First-principles data

Within DFT (r2SCAN), ZrSiSe in P4/nmm is found to have a mass density of 5.84 g/cc, an energy relative to competing phases of -87 meV atom⁻¹, an atomization energy per atom of 5.50 eV per atom and a Fermi-level density of states of 0.08 per eV per atom. In the lab, it shows a density of 5.98 g/cm³ (tetragonal, X-ray density).
Within r2SCAN+rVV10, the cesium tin selenide Cs$_{2}$Sn$_{3}$Se$_{7}$ in C2/c, No. 15 is found to have an energy above the convex hull of 33 meV atom⁻¹, an atomization energy per atom of 3.32 eV per atom, a mass density of 3.64 g/cc and an E$_{form}$ (SOC) of -0.746 eV per atom. Measurements on it find a density of 3.57 g/cm³ (monoclinic, single crystal, directly measured, not X-ray density).
the copper rhodium sulfide CuRh$_{5}$S$_{8}$ in F$\bar{4}$3m, No. 216 was studied in DFT (r2SCAN), where its avg. Bader vol. (Cu) equals 13.9 Å3, its avg. Bader vol. (Rh) equals 14.8 Å3 and its avg. Bader vol. (S) equals 18.7 Å3.
Within r2SCAN with HSE06 band edges, an oxygen interstitial in beta-TeO$_{3}$ (assuming phase equilibrium with the bulk decomposition products) is found to have a formation energy E$_{f}$ of the defect with charge +1 for a Fermi level at the top of the valence band of 1.32 eV and a formation energy E$_{f}$ of the defect with charge 0 for a Fermi level at the top of the valence band of 3.87 eV.
SiGeS$_{4}$ in P2$_{1}$, No. 4 was studied in DFT (LDA), where its average volume per atom equals 21.9 Å³/atom.
Within r2SCAN+rVV10, Fddd Sc$_{2}$Se$_{3}$ (001) covered by Fm$\bar{3}$m HgF$_{2}$ (110) is found to have a work of separation per unit area of 1.63 J/m² and a minimum interfacial distance of 1.93 Å.
Within r2SCAN+rVV10, La$_{6}$SiSb$_{2}$Se$_{3}$ in C2/m, No. 12 is found to have a density of electronic states at ε$_{F}$ of 0.35 per eV per atom.
A neutral indium vacancy defect in Sr$_{3}$In$_{11}$ intermetallic in Immm, No. 71 (In-rich environment, lattice site 4h, frac. coords 0 0.2 0.5) was studied in DFT (r2SCAN), where its formation enthalpy equals 0.30 eV.
Within BEEF-vdW, Na$_{2}$Zn$_{3}$(SeO$_{3}$)$_{4}$ in C2/c, No. 15 is found to have an average volume per atom of 15.5 Å³/atom. When it is measured, the volume is 14.16 Å³/atom (293 K, diffraction).
Within HSE06 + spin-orbit coupling, the InAs/In$_{0.8125}$Ga$_{0.1875}$As heterojunction (substrate: InAs(001)) is found to have a conduction band offset of In$_{0.8125}$Ga$_{0.1875}$As with respect to InAs of 0.020 eV, a valence band offset of InAs with respect to In$_{0.8125}$Ga$_{0.1875}$As of -0.057 eV, a computed energy gap of InAs of 0.300 eV and a computed energy gap of In$_{0.8125}$Ga$_{0.1875}$As of 0.262 eV.
Within DFT (r2SCAN), the lithium strontium germanide LiSr$_{2}$Ge$_{3}$ in Fddd, No. 70 is found to have a formation energy of -0.65 eV per atom.
Mg on Ga's site next to O on As's site in zinc-blende GaAs in F-43m was studied in DFT (r2SCAN), where its lowest energy found at a separation of 4.7 Å relative to the nearest-neighbor pair (charge state 0) equals 1.10 eV.
Within DFT (r2SCAN), Na$_{4}$YbGe$_{2}$Se$_{6}$ in C2, No. 5 is found to have a zz component of the Ge electric-field-gradient tensor in its principal axis system of -6.46 ×10²¹ V/m², an EFG asymmetry parameter η at the Ge site of 0.09, an abs(C$_{Q}$) for Ge of 30.6 MHz and a Ge NQR frequency ν$_{NQR}$ (highest line) of 5.10 MHz.
Within B3LYP, wurtzite GaN in P63mc is found to have a C33 of 387 GPa, a C44 of 101 GPa and a C66 of 118 GPa. As measured, it has a C33 of 398 GPa (wurtzite, single crystal, bulk), a C44 of 105 GPa (298 K) and a C66 of 123 GPa (wurtzite, single crystal, bulk).
the strontium copper fluoride Sr$_{2}$CuF$_{6}$ in Cmce, No. 64 was studied in hybrid DFT (HSE06), where its computed direct gap E$_{g}$^dir equals 5.94 eV.
Within DFT (r2SCAN), SrMg3Ir in P4/nmm is found to have a n(Ir 5d) per atom summed over filled states of 8.9 and a normalized first moment of the occupied Ir 5d projected density of states about E$_{F}$ of -2.31 eV.